DFT results

formula, space group, system, functional, result, observed
osmium disulfide (OsS2), "Pnnm, No. 58", -, PET-OMAD-S (machine-learned potential), lowest ω_opt(Γ) (< 0 if imaginary) 130.3 cm-1; directionally averaged linear coefficient of thermal expansion (CTE) at 300 K 6.300 ppm/°C; Grüneisen constant γ at 300 K 1.385; Cp(300 K) 63.63 J/(mol K); S at 298.15 K 64.59 J/(mol K), "OsS2 (Pa-3): heat capacity = 14.861 cal/(mol K) (298 K); OsS2 (cubic, Pa-3): standard entropy = 54.39 J/(mol K) (298 K)"
Al2GaP2As, "I-4m2, No. 119", -, DFT (PBEsol), lowest ω_opt(Γ) (< 0 if imaginary) 90.94 cm-1; directionally averaged linear coefficient of thermal expansion (CTE) at 300 K 3.880 ppm/°C; Grüneisen constant γ at 300 K 0.557; Cp(300 K) 129.42 J/(mol K); S at 298.15 K 150.84 J/(mol K), -
rock salt scandium arsenide (ScAs), "Fm-3m, No. 225", -, DFT (PBEsol), directionally averaged linear coefficient of thermal expansion (CTE) at 300 K 10.73 ppm/°C; Grüneisen constant γ at 300 K 1.537; Cp(300 K) 47.28 J/(mol K); S at 298.15 K 58.64 J/(mol K), -
alpha-lithium oxide (Li2O), -, -, DFT (PBE), directionally averaged linear coefficient of thermal expansion (CTE) at 300 K 20.92 ppm/°C; Grüneisen constant γ at 300 K 1.397; Cp(300 K) 54.78 J/(mol K); S at 298.15 K 38.07 J/(mol K), "linear thermal expansion coefficient = 33.6 10⁻⁶/K (298 to 1273 K), heat capacity = 54.1 J/(mol K) (298 K), standard entropy = 37.6 J/(mol K) (cubic, 298.15 K)"
MgPt, "P4/mmm, No. 123", -, "r²SCAN, harmonic, at constant volume", r2SCAN harmonic phonon heat capacity at 298 K 45.8 J/(mol K), -
sodium indate (NaInO2), "R-3m, No. 166", -, PET-OMAD-S (machine-learned potential), S at 298.15 K 89.32 J/(mol K), -
L21 VFe2Ga, -, -, DFT (PBEsol), lowest ω_opt(Γ) (< 0 if imaginary) 217.2 cm-1; directionally averaged linear coefficient of thermal expansion (CTE) at 300 K 8.155 ppm/°C; Grüneisen constant γ at 300 K 1.829; Cp(300 K) 91.08 J/(mol K); S at 298.15 K 96.76 J/(mol K), -
Zn2TeSe, P-4m2, -, PET-OMAD-S (machine-learned potential), directionally averaged linear coefficient of thermal expansion (CTE) at 300 K 7.814 ppm/°C; Grüneisen constant γ at 300 K 0.818; Cp(300 K) 96.08 J/(mol K); S at 298.15 K 155.84 J/(mol K), -
wurtzite BP, P63mc, at 16 GPa, PET-OMAD-S (machine-learned potential), lowest ω_opt(Γ) (< 0 if imaginary) 174.4 cm-1; directionally averaged linear coefficient of thermal expansion (CTE) at 300 K 2.073 ppm/°C; CTE perpendicular to c at 300 K 1.557 ppm/°C; linear thermal expansion coefficient parallel to the c axis at 300 K 3.105 ppm/°C; Grüneisen constant γ at 300 K 0.628; Cp(300 K) 28.16 J/(mol K), "BP (F-43m) at ambient pressure: linear thermal expansion coefficient = 2.9 10⁻⁶/K (293 K); BP (zinc blende, F-43m) at ambient pressure: linear thermal expansion coefficient = 3.2 10⁻⁶/K (300 K, single-crystal XRD plus neutron powder diffraction); BP (zincblende, F-43m) at ambient pressure: linear thermal expansion coefficient = 3.65 10⁻⁶/K, heat capacity = 7.5 cal/(mol K)"
HgV2O6, C2/m, -, "r²SCAN+D4, harmonic", upper edge divided by lower edge of the lowest-frequency gap in the r2SCAN phonon spectrum (set to 1 without a gap) 1.02; phonon zero-point energy computed with the r2SCAN functional 71.3 meV per atom; vibrational contribution to the entropy at 298 K using the r²SCAN functional 185.4 J/(mol K), -
LaRh6CuGa9, "I4mm, No. 107", -, "a learned potential, quasi-harmonic to first order, at constant pressure, on a structure that the potential relaxed and DFT didn't", heat capacity at constant pressure at 300 K by a learned potential 413 J/(mol K), -
LiAg7, "Fm-3m, No. 225", -, "PBEsol, quasi-harmonic to first order, at constant pressure", constant-pressure heat capacity at 300 K calculated with PBEsol 200.0 J/(mol K), -
α-Sr2VO4, "I4/mmm, No. 139", -, "harmonic phonons (r²SCAN+U, with PBE+U's Born charges)", average phonon frequency (r2SCAN+U) 300 cm-1; phonon ω_max (r2SCAN+U) 773 cm-1; zero-point vibrational energy (ZPVE) calculated with r2SCAN+U 55.9 meV per atom; phonon heat capacity at 298 K in the harmonic approximation (r2SCAN+U) 143.5 J/(mol K), "heat capacity = 158 J/(mol K) (280.4 K, quoted from the authors' unpublished work)"
NaZn2, Fd-3m, -, DFT (PBEsol), lowest ω_opt(Γ) (< 0 if imaginary) 105.1 cm-1; directionally averaged linear coefficient of thermal expansion (CTE) at 300 K 31.49 ppm/°C; Grüneisen constant γ at 300 K 1.802; Cp(300 K) 76.65 J/(mol K); S at 298.15 K 118.02 J/(mol K), -
rock salt ytterbium telluride (YbTe), -, -, "PBEsol, quasi-harmonic to first order, at constant pressure, with the electrons' part, if any", constant-pressure heat capacity at 300 K calculated with PBEsol 51.0 J/(mol K), -
LaRe4Ge2, Cmmm, element: Ge, "a learned potential, harmonic, at constant volume, on a structure that the potential relaxed and DFT didn't", harmonic heat capacity at 298 K by a learned potential 165.2 J/(mol K), -
Sc2ClF5, Amm2, -, "a learned potential, harmonic, on a structure that the potential relaxed and DFT didn't", "first phononic band gap edge ratio from a machine-learned interatomic potential (upper/lower, 1 when there is no gap) 1.05; zero-point vibrational energy (ZPVE) from a machine-learning interatomic potential 51.0 meV per atom; harmonic lattice entropy at 298 K from ML force field phonons 204.8 J/(mol K)", -
zinc blende gallium phosphide (GaP), "F-43m, No. 216", -, DFT (PBEsol), directionally averaged linear coefficient of thermal expansion (CTE) at 300 K 5.001 ppm/°C; Grüneisen constant γ at 300 K 0.701; Cp(300 K) 43.76 J/(mol K); S at 298.15 K 52.42 J/(mol K), "linear thermal expansion coefficient = 4.65 10⁻⁶/K (300 K), Grüneisen parameter = 0.76 (high-temperature value, thermal expansion), heat capacity = 44.11 J/(mol K) (298.15 K), standard entropy = 12.5 cal/(mol K) (298 K)"
Y2BP7O22, "R3c, No. 161", -, "a learned potential, harmonic, at constant volume, on a structure that the potential relaxed and DFT didn't", harmonic heat capacity at 298 K by a learned potential 483 J/(mol K), -
lithium astatide (LiAt), "Fm-3m, No. 225", temperature: 300, "self-consistent phonons (a learned potential corrected by r²SCAN+rVV10, on DFT's structure as the potential relaxed it when warm)", "vibrational entropy at 300 K from SCPH with an r2SCAN-corrected machine-learning potential 91.4 J/(mol K); onset temperature of phonon stability (SCPH, ML potential corrected to r²SCAN) 0.0 K", -
FeF2, Pbca, -, "harmonic phonons (r²SCAN+U, with PBEsol+U's Born charges)", "ratio of upper to lower edge of the lowest phonon band gap (r2SCAN+U, 1 if no gap) 1; zero-point vibrational energy (ZPVE) calculated with r2SCAN+U 47.6 meV per atom; vibrational entropy at 298 K (r2SCAN+U) 72.0 J/(mol K); phonon heat capacity at 298 K in the harmonic approximation (r2SCAN+U) 65.1 J/(mol K)", "FeF2 (P42/mnm): heat capacity = 68.1 J/(mol K) (298 K); FeF2 (tetragonal, P42/mnm): standard entropy = 87 J/(mol K) (298 K)"
fcc copper (Cu), -, -, DFT (PBEsol), directionally averaged linear coefficient of thermal expansion (CTE) at 300 K 14.16 ppm/°C; Grüneisen constant γ at 300 K 2.037; Cp(300 K) 24.24 J/(mol K); S at 298.15 K 31.25 J/(mol K), "linear thermal expansion coefficient = 17 10⁻⁶/K (annealed), Grüneisen parameter = 1.96 (derived from expansion, compressibility and heat capacity), heat capacity = 24.4 J/(mol K) (297 K, commercially pure), standard entropy = 33.17 J/(mol K) (298 K)"
antifluorite Mg2Ge, Fm-3m, at 1.5 GPa, DFT (PBEsol), lowest ω_opt(Γ) (< 0 if imaginary) 226.3 cm-1; directionally averaged linear coefficient of thermal expansion (CTE) at 300 K 13.80 ppm/°C; Grüneisen constant γ at 300 K 1.333; Cp(300 K) 70.11 J/(mol K); S at 298.15 K 86.67 J/(mol K), "Mg2Ge (Fm-3m) at ambient pressure: linear thermal expansion coefficient = 15 10⁻⁶/K (300 K), Grüneisen parameter = 1.46 (polycrystal, 295 K, macroscopic value from thermal expansion and calorimetry), heat capacity = 69.62 J/(mol K) (300 K), standard entropy = 20.67 cal/(mol K) (298 K)"
LiLaTi2O6, "R3, No. 146", -, "a learned potential, harmonic, on a structure that the potential relaxed and DFT didn't", "first phononic band gap edge ratio from a machine-learned interatomic potential (upper/lower, 1 when there is no gap) 1.26; zero-point vibrational energy (ZPVE) from a machine-learning interatomic potential 65.0 meV per atom; harmonic lattice entropy at 298 K from ML force field phonons 197 J/(mol K)", -